Computed values

tetragonal Ag2CaF8 in I422, #97
functional: r²SCAN shifted to the HSE06 gap
index of refraction at 589 nm for light polarized perpendicular to the c-axis: 1.70
refractive index at 589 nm for light polarized along c: 1.87

monoclinic CrO9Se3 in Cc, #9
functional: r²SCAN shifted to the HSE06 gap
refractive index along the b axis at 589 nm: 2.04
n(589 nm) at 6° from c: 2.05
n (λ = 589 nm, E nearly ⊥ bc): 2.38

orthorhombic AgO6P2 in Cmcm, #63
functional: r²SCAN shifted to the HSE06 gap
a-axis refractive index at 589 nm: 3.26
refractive index along the b axis at 589 nm: 3.06
refractive index at 589 nm for light polarized along c: 1.62

orthorhombic O18P4V2Zn3 in Fmm2, #42
functional: r²SCAN shifted to the HSE06 gap
a-axis refractive index at 589 nm: 1.86
refractive index along the b axis at 589 nm: 1.92
refractive index at 589 nm for light polarized along c: 1.82

C11H9BrN2O2 in P-1
functional: r²SCAN+rVV10 shifted to the HSE06 gap
n(589 nm) at 52° from c: 1.51
refractive index for 589 nm light polarised at an angle of 34° to the a-axis: 1.96
principal refractive index at 589 nm (40° from b): 2.15

C4H12ORe in C2/c
functional: r²SCAN+rVV10 shifted to the HSE06 gap
n (λ = 589 nm, E nearly ⊥ bc): 1.79
n(589 nm) at 6° from c: 1.80
refractive index along the b axis at 589 nm: 1.83

ScPSe4 in P-1
functional: r²SCAN+rVV10 shifted to the HSE06 gap
n(589 nm) at 28° from c: 2.76
principal refractive index at 589 nm (23° from b): 3.02
n (λ = 589 nm, E nearly ⊥ bc): 3.27

TiO2 in P3121
functional: r²SCAN shifted to the HSE06 gap
index of refraction at 589 nm for light polarized perpendicular to the c-axis: 1.87
refractive index at 589 nm for light polarized along c: 1.88
expt.: TiO2 (P42/mnm): refractive index = 2.89 (at 600 nm, along c, minimum deviation in a prism); TiO2 (rutile, P42/mnm): refractive index = 2.612 (at 598 nm, in the basal plane, 298 K)

Ra2PoF2 in I4/mmm
functional: r²SCAN+rVV10 shifted to the HSE06 gap
index of refraction at 589 nm for light polarized perpendicular to the c-axis: 2.40
refractive index at 589 nm for light polarized along c: 2.23

monoclinic F8Ni3Tl2 in C2/m, #12
functional: r²SCAN+U shifted to the HSE06 gap
n (λ = 589 nm, E nearly ⊥ bc): 1.68
n(589 nm) at 7° from c: 1.71
refractive index along the b axis at 589 nm: 1.72

triclinic BaFe2O14P4 in P-1, #2
functional: r²SCAN+U shifted to the HSE06 gap
n(589 nm) at 36° from c: 1.70
principal refractive index at 589 nm (51° from b): 1.72
refractive index for 589 nm light polarised at an angle of 41° to the a-axis: 1.74

orthorhombic ClLaO3Se in Pnma, #62
functional: r²SCAN shifted to the HSE06 gap
a-axis refractive index at 589 nm: 1.74
refractive index along the b axis at 589 nm: 1.79
refractive index at 589 nm for light polarized along c: 1.85